crystal	symmetry	case	method	remark	result	experiment
BaF₂ (barium fluoride)	P6₃/mmc, hexagonal	at 12 GPa	r2SCAN	-	volume per atom 14.6 Å³/atom	BaF2 (Fm-3m) at ambient pressure: volume = 19.86 Å³/atom (diffraction)
K₆NpO₆ (potassium neptunium oxide)	R-3, rhombohedral	-	r2SCAN	-	distance to the convex hull 0.0 meV atom⁻¹; atomization energy per atom 4.17 eV/atom; density 3.86 g/cm^3; SOC-corrected formation energy -2.148 eV/atom	-
RbCrVCl₆ (rubidium chromium vanadium chloride)	-	(11-20) film, ≈9-Å-thick layer	PBEsol	-	cell parameter a 7.357 Å; b lattice parameter 10.73 Å; mean nearest-neighbor separation 2.413 Å; thickness between the outermost atoms 8.835 Å	-
melt-quenched amorphous antimony-tellurium-selenium (16 at.% Sb, 43.7 at.% Te and 40.3 at.% Se)	-	-	a learned potential	-	density 5.375 g/cm^3; number density (ρN) 30.232 atoms/nm³; ⟨CN⟩ 2.479	-
Cu₄AgGa intermetallic	Cmmm, orthorhombic	-	LDA (VWN)	-	electronic DOS in a window of about ±0.2 eV centered on the Fermi energy 0.299 states/eV per atom	-
Mn3Cr(PO4)4	Pm	-	r2SCAN+U	has imaginary modes; without LO-TO splitting	maximum zone-center phonon frequency (no LO-TO splitting) 1200 cm^-1	-
Sc₈N₅ (scandium nitride)	R-3m, rhombohedral	-	r2SCAN	-	wavelength of the reflectance dip 410 nm; R at the reflectance dip 20 %	-
Ba3V2S8	I-43d	-	r2SCAN	-	modulus of rigidity (G) 11 GPa; tensile modulus 29 GPa	-
BaMgIrZn₂ intermetallic	P4/mmm, tetragonal	-	r2SCAN	-	electric field gradient (EFG) Vzz at barium nuclei -1.73 ×10²¹ V/m²; EFG asymmetry parameter η at the Ba site 0.00; abs(CQ) for Ba 9.86 MHz; maximum barium nuclear quadrupole resonance (NQR) frequency 4.93 MHz; electric field gradient (EFG) Vzz at magnesium nuclei -4.63 ×10²¹ V/m²; EFG asymmetry parameter η at the Mg site 0.00	-
MnAl₂ intermetallic	P6/mmm, hexagonal	-	r2SCAN	not the ground state	magnetic moment 1.05 μB/atom	-
Ca₃Pd₃Al intermetallic	Cmcm, orthorhombic	-	r2SCAN	-	density 4.96 g/cm^3; atomization energy per atom 3.90 eV/atom; DOS at the Fermi level 0.448 per eV per atom	-
Ca₂BN	P2₁/c, monoclinic	-	r2SCAN	-	density 2.30 g/cm^3; decomposition energy ΔEd (compound minus competing phases) 115 meV atom⁻¹; atomization energy per atom 4.51 eV/atom; DOS at the Fermi level 0.23 per eV per atom	-
ScInS₃ (scandium indium sulfide)	P2₁/m, monoclinic	-	r2SCAN+rVV10	-	hole effective mass mh* at 2° from the (001) normal 0.37 m_0; hole effective mass along the b axis 2.1 m_0; effective mass of holes at 2° to the a-axis 2.3 m_0	-
Co₂V₂O₁₁Se₂	P2₁/m, monoclinic	(10-2) facet, 2 O (out of V₂O₂) termination above O, 2 V (out of V₂O₂), 4 O, Co₂O, Se, O, O₂Se, O₂Se, O, Se, Co₂O, 4 O and V₂O₂, from the bulk band edges	HSE06	-	surface electron affinity χ 5.58 eV	-
R-3m Bi3Se4(0001) on R-3m CdCl2(0001)	-	-	r2SCAN+rVV10	-	shortest distance across the interface 3.55 Å; interface dipole potential step ΔV 0.0344 eV	-
W₂LiO₄IBr₄	P-1, triclinic	-	r2SCAN+rVV10	-	density 5.37 g/cm^3; atomization energy per atom 4.62 eV/atom	-
BaGaGeH	P3m1	-	r2SCAN	without LO-TO splitting	maximum zone-center phonon frequency (no LO-TO splitting) 1207 cm^-1	-
Rb₅H₃Cl₂	C2/m, monoclinic	-	r2SCAN+rVV10	-	ΔEf -1.06 eV/atom	-
β-Ga2O3	C2/m	Li on Ga's site next to Li on Ga's site	HSE06	-	acceptor ionization energy (0/-) 2.06 eV; (0/-) level's depth below the conduction band minimum 2.12 eV; (-/3-) level relative to the valence band maximum 2.18 eV; (-/3-) level's depth below the conduction band minimum 2.00 eV	-
YbNi₂Si₂ (ytterbium nickel silicide)	I4/mmm, tetragonal	Pt substituting for Ni, site fraction 1/10	PBEsol	doubtful: the average over energy may be far from the value at the Fermi level itself, and can even change the other way	electronic DOS in a window of about ±0.4 eV centered on the Fermi energy 2.476 states/eV per atom	-
TlAg₃ZrSe₄ (thallium silver zirconium selenide)	P-43m, cubic	-	r2SCAN+rVV10	-	first-neighbor distance r(Zr–Se) 2.53 Å; first-neighbor distance r(Ag–Se) 2.71 Å; first-neighbor distance r(Tl–Se) 3.03 Å	-
melt-quenched amorphous germanium-tellurium-sulfur (7 at.% Ge, 54 at.% Te and 39 at.% S)	-	-	r2SCAN+rVV10	a learned potential made the glass; its conductivities tend to be high	glass-limit thermal conductivity at 300 K from Cahill's formula 0.26 W/m·K; high-temperature k_min from the Cahill model 0.26 W/m·K; speed of sound (longitudinal) 2.27 km/s; transverse sound speed cT 1.22 km/s	-
P6₃/mmc PtSn(10-11)/P6₃/m LaBr₃(10-10) interface	-	-	r2SCAN+rVV10	-	shortest distance across the interface 2.60 Å; interface dipole potential step ΔV 0.18 eV	-
bixbyite In₂O₃	-	F in an interstitial position next to F in an interstitial position	PBE0	F_i–F_i(+1) can rearrange into a lower defect; F_i–F_i can rearrange into a lower defect; F_i(+1) can rearrange into a lower defect; F_i can rearrange into a lower defect	binding energy for (Fᵢ-Fᵢ)• from Fᵢ× + Fᵢ• (energy cost of separating the pair) 0.12 eV	-